Computed values

crystal	space group	system	theory	remark	result	lab value
rhombohedral IrCo7	#166	-	PBEsol	-	E_f 0.1 eV per atom	-
tetragonal Sc3Ge2	#122	-	r2SCAN	the magnetic order is undecided	maximum atomic magnetic moment μ_max 0.12 Bohr magnetons; magnetization 0.05 T; absolute value of the spin polarization at EF 61 %; FM stabilisation energy against the most favourable competing order 1 meV per magnetic atom	-
LiAgV2O4F4	P2/c	-	r2SCAN	-	average atomic basin volume of lithium from Bader analysis 3.1 Å3; average atomic basin volume of silver from Bader analysis 16.5 Å3; average atomic basin volume of vanadium from Bader analysis 6.5 Å3; average atomic basin volume of oxygen from Bader analysis 12.7 Å3; average atomic basin volume of fluorine from Bader analysis 13.3 Å3	-
tetragonal CoNi12Sb3	#123	-	r2SCAN	-	V/N 12 Å³ per atom	-
monoclinic CrV2O5	#9	-	r2SCAN+U	-	Cr-site Vzz 1.33 ×10²¹ V/m²; electric field gradient asymmetry η at the chromium nucleus 0.88; magnitude of the Cr quadrupole coupling constant 4.81 MHz; frequency of the uppermost Cr NQR line 2.70 MHz	-
orthorhombic Ba5Ru2O10	#20	-	r2SCAN and HSE06	-	maximum longitudinal piezoelectric modulus e 0.07 C/m2; largest longitudinal piezoelectric charge coefficient 1.0 pC/N; maximum shear piezoelectric coefficient d 2.9 pC/N; absolute value of the hydrostatic piezoelectric charge coefficient 0.0 pC/N; largest longitudinal piezoelectric voltage constant 5.6 mV m/N; highest thickness coupling coefficient k_t² 0.0 %	-
orthorhombic calcium hydrogen difluoride	#70	-	r2SCAN	-	rms displacement of Ca along the a axis at 298 K 0.092 Å; u_rms(Ca) along b at 298 K 0.093 Å; root mean square atomic displacement (Ca, ∥ c, 298 K) 0.108 Å; rms displacement of H along the a axis at 298 K 0.142 Å; u_rms(H) along b at 298 K 0.157 Å; root mean square atomic displacement (H, ∥ c, 298 K) 0.163 Å	-
lacunar spinel AlMo4S8	#216	-	PBEsol	-	V/N 17 Å³ per atom	volume = 17.65 Å³/atom (diffraction)
Ni2Si/H-terminated diamond(110)	-	-	r2SCAN	-	energy per unit interface area 1.16 J/m^2	-
tetragonal Ba2SrZr2O7	#139	-	r2SCAN	-	magnitude of the Sr quadrupole coupling constant 4.45 MHz; frequency of the uppermost Sr NQR line 0.742 MHz; Zr-site Vzz -1.32 ×10²¹ V/m²; electric field gradient asymmetry η at the zirconium nucleus 0.00; magnitude of the Zr quadrupole coupling constant 5.61 MHz; frequency of the uppermost Zr NQR line 1.68 MHz	-
hexagonal CsMo3Se3	#176	-	HSE06 + SOC	-	undoped conductivity σ along lattice vector a divided by scattering time τ at room temperature 0.0058 ×10¹⁸ per Ω m s; undoped conductivity σ along lattice vector a divided by scattering time τ at 600 K 0.012 ×10¹⁸ per Ω m s; undoped conductivity σ along lattice vector a divided by scattering time τ at 900 K 0.020 ×10¹⁸ per Ω m s; ratio of c-axis electrical conductivity to relaxation time at room temperature without doping 180 ×10¹⁸ per Ω m s; ratio of c-axis electrical conductivity to relaxation time at 600 K without doping 210 ×10¹⁸ per Ω m s; ratio of c-axis electrical conductivity to relaxation time at 900 K without doping 220 ×10¹⁸ per Ω m s	-
monoclinic Cu2MgSiSeSTe2	#8	-	HSE06	-	mean separation ⟨d⟩ between selenium and its 4 closest neighbors 2.487 Å; mean separation ⟨d⟩ between sulfur and its 4 closest neighbors 2.337 Å	-
tetragonal Sc2Ni4AlSi3	#115	-	r2SCAN	-	400–700 nm absorption cross section per volume of a sphere in water in the small-particle limit 19 μm²/μm³; 700–1350 nm absorption cross section per volume of a sphere in water in the small-particle limit 7.3 μm²/μm³	-
orthorhombic LaAu4Ga	#63	-	r2SCAN	-	La-site Vzz -6.51 ×10²¹ V/m²; electric field gradient asymmetry η at the lanthanum nucleus 0.24; magnitude of the La quadrupole coupling constant 32.4 MHz; frequency of the uppermost La NQR line 6.91 MHz; Ga-site Vzz -3.49 ×10²¹ V/m²; electric field gradient asymmetry η at the gallium nucleus 0.48	-
orthorhombic Nd2Cu2O5	#55	-	r2SCAN+U	4f levels left out	formation energy relative to the convex hull 32 meV per atom; D_calc 7.61 g/cm^3; net non-4f magnetic moment 0.00 μB per formula unit	-
cubic Zn6ZrO8	#225	-	MACE-MPA-0 (machine-learned potential)	-	lowest optical phonon frequency at Γ (imaginary shown as negative) 52.24 cm^-1	-
Mo(110) on HfO2(001) (tetragonal zirconia structure)	-	-	r2SCAN+rVV10 with HSE06 band edges	-	φBn 2.04 eV	-
cubic NaMn7O12	-	-	r2SCAN+U	-	electronic density of states at the Fermi level N(EF) 0.19 per eV per atom	-
gallium nitride	-	p-type conduction	HSE06 + SOC	-	absolute Seebeck coefficient S(T = 900 K) at doping level N = 1e+18 cm⁻³ 762 μV K⁻¹; absolute Seebeck coefficient S(T = 900 K) at doping level N = 1e+19 cm⁻³ 564 μV K⁻¹; absolute Seebeck coefficient S(T = 900 K) at doping level N = 1e+20 cm⁻³ 366 μV K⁻¹; absolute Seebeck coefficient S(T = 900 K) at doping level N = 1e+21 cm⁻³ 179 μV K⁻¹	-
monoclinic PSeS3	#14	-	r2SCAN+rVV10	-	CBM effective mass 0.72 m_e	-
FeBr3	R-3	at 0.5 GPa	mBEEF	-	computed smallest direct gap 1.128 eV	-
cubic Y6Al2O	#225	-	r2SCAN	-	vibrational Helmholtz free energy at 50 K 28 meV per atom; vibrational Helmholtz free energy at 100 K 24 meV per atom; vibrational Helmholtz free energy at 200 K 2 meV per atom; vibrational Helmholtz free energy at 298 K -30 meV per atom; vibrational Helmholtz free energy at 600 K -172 meV per atom; vibrational Helmholtz free energy at 1000 K -420 meV per atom	-
monoclinic Ge7Si	#8	under +2.25% shear between [100] and [010]	HSE06	-	computed E_gap 0.7 eV	-
tetragonal CaYPd5Si2	#123	-	r2SCAN	-	Ca-site Vzz 0.43 ×10²¹ V/m²; electric field gradient asymmetry η at the calcium nucleus 0.00; magnitude of the Ca quadrupole coupling constant 0.424 MHz; frequency of the uppermost Ca NQR line 0.091 MHz; Y-site Vzz -3.90 ×10²¹ V/m²; electric field gradient asymmetry η at the yttrium nucleus 0.00	-